Simulation summary

Ta$_2$V$_{0.667}$Mg$_{0.333}$O$_6$ (P4$_2$/mnm), random mixed crystal / r²SCAN+U / cell volume per atom 11.5 Å³ per atom
Fm-3m CeO2(111) on P-3m1 CaCd2As2(0001) / r²SCAN+rVV10 with HSE06 band edges / band offset VBM(CeO$_2$) − VBM(CaCd$_2$As$_2$) -2.79 eV / band offset CBM(CeO$_2$) − CBM(CaCd$_2$As$_2$) -0.22 eV
gamma-BBe$_2$FO$_3$ / DFT-r2SCAN / E$_{form}$ -3.01 eV/atom
4H-SZn (P6$_3$mc), -2.4% uniaxial strain along [11-20] / Stillinger-Weber (force field) / cell volume per atom 19.6 Å³ per atom; vs lab value: unstrained SZn (4-layer polytype, P63mc): volume 19.81 Å³/atom (diffraction)
luzonite-type InGa3P4 (P-43m) / DFT-HSE06 / theoretical E$_g$ 2.05 eV
HgN2F2 (C2/m) / r²SCAN+rVV10 / average QTAIM charge of Hg 1.34 e / average QTAIM charge of N 0.00 e / average QTAIM charge of F -0.67 e
YCoAl4 (Pmma) / DFT-r2SCAN / yttrium 4d density of states at the Fermi energy per eV per yttrium atom 0.56 / cobalt 3d density of states at the Fermi energy per eV per cobalt atom 0.53 / aluminum 3p density of states at the Fermi energy per eV per aluminum atom 0.11
Al$_2$CuW (P4/mmm) / EAM (force field) (remark: doubtful: it relaxed to a cell whose proportions differ from the given one's by over 8%) / cell volume per atom 15.4 Å³ per atom